DFT results

Task: estimate the r2SCAN+rVV10 result for ordered In₀.₅Al₀.₅PSe₄ (P222) (remark: elastically unstable).
Answer: 11 component of the elastic stiffness tensor in Voigt notation 53.7 GPa, 12 component of the elastic stiffness tensor in Voigt notation 0.3 GPa, 13 component of the elastic stiffness tensor in Voigt notation 8.9 GPa, 22 component of the elastic stiffness tensor in Voigt notation 50.8 GPa, 23 component of the elastic stiffness tensor in Voigt notation 6.1 GPa and 33 component of the elastic stiffness tensor in Voigt notation 11.4 GPa

Q: What does r2SCAN meta-GGA give for AlIn₅ (P4/mmm)?
A: The per-atom electron population of the occupied In(5s) states is 1.3, the DOS-weighted average of E − EF over occupied In 5s states is -4.51 eV, the per-atom electron population of the occupied In(5p) states is 1.7, the DOS-weighted average of E − EF over occupied In 5p states is -3.72 eV, the per-atom electron population of the occupied Al(3p) states is 1.8 and the DOS-weighted average of E − EF over occupied Al 3p states is -4.04 eV.

Task: estimate the r2SCAN meta-GGA result for Nb₄BaO₆ (P4/mmm).
Answer: (s11 + s12) at T = 0 K 2.16 1/TPa, elastic compliance S13 at 0 K -0.76 1/TPa and elastic compliance S33 at 0 K 3.84 1/TPa

Task: estimate the HSE06 hybrid DFT result for a substitutional Gd impurity at the Sn site in Sn₃SrS₄ (Pm) (site 1a at 0.21 0 0.51) (remark: further charges may be stable; 4f levels left out).
Answer: (0/+) defect level above the top of the valence band 1.08 eV and (0/+) defect level below the bottom of the conduction band 0.00 eV

Q: What does r2SCAN+rVV10 shifted to the HSE06 gap give for AmNaFr₂I₆ (Fm3̄m)?
A: The static index of refraction (electronic only) is 1.91, the electronic contribution to the dielectric constant is 3.65, the real refractive index (589 nm) is 1.85, the direct absorption edge (α = 1 μm⁻¹) is 1.83 eV and the computed E_onset − Eg is 0.13 eV.

Task: estimate the r2SCAN meta-GGA result for Mo₃Ta₃N₄ (P4mm).
Answer: partial DOS of Ta 5d states at EF per eV and Ta atom 0.29, partial DOS of Mo 4d states at EF per eV and Mo atom 0.55 and partial DOS of N 2p states at EF per eV and N atom 0.078

Task: estimate the r2SCAN+rVV10 result for Bi₂Te₃ monolayer contacted by Sb(0001).
Answer: unrelaxed work of separation W_sep 0.406 J/m^2, interface distance d 2.565 Å, contact work function 4.393 eV and vacuum-level shift ΔE_vac upon sheet adsorption -0.013 eV

Q: What does HSEsol give for L12 Pd₃Ti (-2% biaxial strain in the (111) plane)?
A: The computed electronic band gap is 0.00 eV.

Task: estimate the r2SCAN+rVV10 result for SnGaZnSb₃ (Imm2).
Answer: compression modulus 51 GPa

Q: What does r2SCAN+rVV10 give for InYSeS (R3m)?
A: The r.m.s. amplitude of thermal vibration of S along the c-axis at T = 298 K is 0.114 Å and the u_rms of S perpendicular to c at 298 K is 0.110 Å.

Q: What does MACE-MPA-0 (machine-learned potential) give for rock-salt ZnS (Fm3̄m)?
A: The isotropic aggregate VP is 5.461 km s⁻¹, the transverse sound velocity vt of the polycrystalline aggregate is 3.072 km s⁻¹ and the Debye temperature from elastic constants is 399.7 K.
As measured, ZnS (F-43m) has a transverse speed of sound of 2.78 km/s (from the shear modulus and density). As measured, ZnS (phase not stated) has a longitudinal speed of sound of 5.47 km/s and a Debye temperature of 306 K (298 K, from elastic constants, from room-temperature elastic constants).

Q: What does r2SCAN+SOC give for V5Ga3 (I4/mcm)?
A: The magnetocrystalline anisotropy constant is 0.18 MJ/m³ and the E_MCA is 0.031 meV per magnetic atom.

Q: What does r2SCAN+rVV10 give for Pt₃PdSe₈ (R3̄m)?
A: The layer exfoliation energy is 20.3 meV Å⁻², the energy of exfoliation is 80 meV/atom and the exfoliation energy from a more stable stacking is 23.1 meV Å⁻².

Q: What does r2SCAN meta-GGA give for Ti₈ON₃ (C2/m)?
A: The C_abs/V of a small sphere in water (400–700 nm) is 15 μm²/μm³ and the C_abs/V of a small sphere in water (700–1350 nm) is 5.3 μm²/μm³.

Q: What does MACE-MPA-0 (machine-learned potential) give for Sc₃Sb₂Te (P6₃/mmc) (-1% uniaxial strain along [1-100])?
A: The strain energy per atom is 0.659 meV/atom and the stress along the uniaxial loading direction (positive for tension) is -0.825 GPa.

Q: What does r2SCAN meta-GGA give for Rh₂YB₂ (I4/mmm)?
A: The g(EF) is 0.25 per eV per atom.

Q: What does r2SCAN meta-GGA give for Y247 (Cu₇Y₂Ba₄O₁₅)?
A: The per-atom electron population of the occupied O(2p) states is 5.1 and the DOS-weighted average of E − EF over occupied O 2p states is -2.95 eV.

Task: estimate the r2SCAN with HSE06 band edges result for a substitutional C impurity at the O site in orthorhombic perovskite TiBaO₃ (site 4e at 0.5 0.24 0.27) (remark: By its imaginary polar vibration the perfect crystal would distort at 0 K, and these numbers are for the undistorted form).
Answer: photoluminescence linewidth at 300 K for recombination of a valence-band hole with the defect in charge state -2 0.58 eV

Task: estimate the r2SCAN meta-GGA result for Pd8Zn3As2 (Cmmm).
Answer: interband ε2 averaged over 800–2500 nm 49

Task: estimate the r2SCAN+rVV10 result for GaPb₃Cl₇ (C2/m).
Answer: per-atom electron population of the occupied Ga(4s) states 2.0, DOS-weighted average of E − E_VBM over occupied Ga 4s states -2.92 eV, per-atom electron population of the occupied Ga(4p) states 0.7, per-atom electron population of the occupied Pb(6s) states 2.0, DOS-weighted average of E − E_VBM over occupied Pb 6s states -5.95 eV and per-atom electron population of the occupied Pb(6p) states 1.2

Task: estimate the r2SCAN+rVV10 result for Bi₂In₂Ba₂As (C2/m).
Answer: imaginary dielectric function ε2 (interband only) at 3 eV 12 and imaginary dielectric function ε2 (interband only) at 5 eV 6.2

Q: What does r2SCAN meta-GGA give for AuPt₃Sr₂Si₄ (P4̄m2)?
A: The hyperbolic bandwidth is 0.00 eV and the interband ε2 averaged over 800–2500 nm is 39.

Q: What does r2SCAN meta-GGA give for RuRhO₄ (P2₁/c)?
A: The normalized volume derivative of the magnetic moment, (V/M)(dM/dV) is 3.01 and the B is 265 GPa.

Task: estimate the rVV10 result for HgTi₂Cl₄ (C2/m).
Answer: Voigt–Reuss–Hill shear modulus 11.55 GPa, Hill Young's modulus EH 29.36 GPa and ν (Hill average) 0.271